| Formula | Symmetry | Case | Functional | Result | experimental value |
|---|---|---|---|---|---|
| Zn4SSe3 | P3m1 | at 3 GPa | PBEsol | lowest optical phonon frequency at Γ (imaginary shown as negative) 41.02 1/cm | - |
| Y2CuZn | P4/mmm, No. 123 | - | HSE06 | lowest optical phonon frequency at Γ (imaginary shown as negative) 90.73 1/cm | - |
| Y2IrSi | Amm2, No. 38 | - | PET-OMat-S (machine-learned potential) | lowest optical phonon frequency at Γ (imaginary shown as negative) 94.92 1/cm | - |
| ordered ZnSe0.75Te0.25 | Pmm2, No. 25 | - | r2SCAN+rVV10 | lowest optical phonon frequency at Γ (imaginary shown as negative) 52.83 1/cm | - |
| VPt | P4/mmm | +2% uniaxial strain along [001] | PET-OMat-S (machine-learned potential) | lowest optical phonon frequency at Γ (imaginary shown as negative) 157.7 1/cm | - |
| ordered Sn0.4Ge0.2Si0.4 | R-3m, No. 166 | +1.6% (0001) biaxial strain | GFN1-xTB (tight binding) | lowest optical phonon frequency at Γ (imaginary shown as negative) 18.26 1/cm | - |
| chalcopyrite AgInS2 | I-42d, No. 122 | [100]–[001] shear strain: +4.5% | B3LYP | lowest optical phonon frequency at Γ (imaginary shown as negative) 41.89 1/cm | - |
| SrSi2-type BaSi2 | - | +1.5% uniaxial deformation along [001], cell otherwise fixed | SevenNet-l3i5 (machine-learned potential) | lowest optical phonon frequency at Γ (imaginary shown as negative) 49.79 1/cm | - |
| Y4Ir3Pd | P4/mmm, No. 123 | - | PET-OMat-S (machine-learned potential) | lowest optical phonon frequency at Γ (imaginary shown as negative) 70.69 1/cm | - |
| CaMg2Bi2 | P-3m1, No. 164 | under an applied pressure of 2 GPa | r2SCAN | lowest optical phonon frequency at Γ (imaginary shown as negative) 62.54 1/cm; κl,avg (300 K) 6.533 W m⁻¹ K⁻¹; phonon thermal conductivity perpendicular to the c-axis at room temperature 6.441 W m⁻¹ K⁻¹; lattice thermal conductivity parallel to c (300 K) 6.717 W m⁻¹ K⁻¹; mean κ_lat of the monoisotopic crystal at room temperature 6.569 W m⁻¹ K⁻¹ | CaMg2Bi2 (P-3m1) at ambient pressure: thermal conductivity 2.9 W/(m K) (polycrystal, 302 K, less the electrons' part) |
| Cd2AlBiO6 | R3 | on the lattice of Mg2AlBiO6 | PBEsol | lowest optical phonon frequency at Γ (imaginary shown as negative) 81.53 1/cm | - |
| HgCd5S4Te2 | R3, No. 146 | - | r2SCAN | lowest optical phonon frequency at Γ (imaginary shown as negative) 30.07 1/cm | - |
| PdAl | Pmmn | on the lattice of NiAl | r2SCAN | lowest optical phonon frequency at Γ (imaginary shown as negative) 116.0 1/cm | - |
| Cu3AgIn | Cm, No. 8 | under an applied pressure of 5 GPa | r2SCAN | lowest optical phonon frequency at Γ (imaginary shown as negative) 102.3 1/cm | - |
| NbTi2Ru3 | P4/mmm, No. 123 | - | HSE06 | lowest optical phonon frequency at Γ (imaginary shown as negative) 112.4 1/cm | - |
| ordered AlP0.5Sb0.5 | R3m, No. 160 | - | r2SCAN | lowest optical phonon frequency at Γ (imaginary shown as negative) 80.26 1/cm; κl,avg (300 K) 38.66 W m⁻¹ K⁻¹; phonon thermal conductivity perpendicular to the c-axis at room temperature 42.79 W m⁻¹ K⁻¹; lattice thermal conductivity parallel to c (300 K) 30.41 W m⁻¹ K⁻¹; mean κ_lat of the monoisotopic crystal at room temperature 39.70 W m⁻¹ K⁻¹ | - |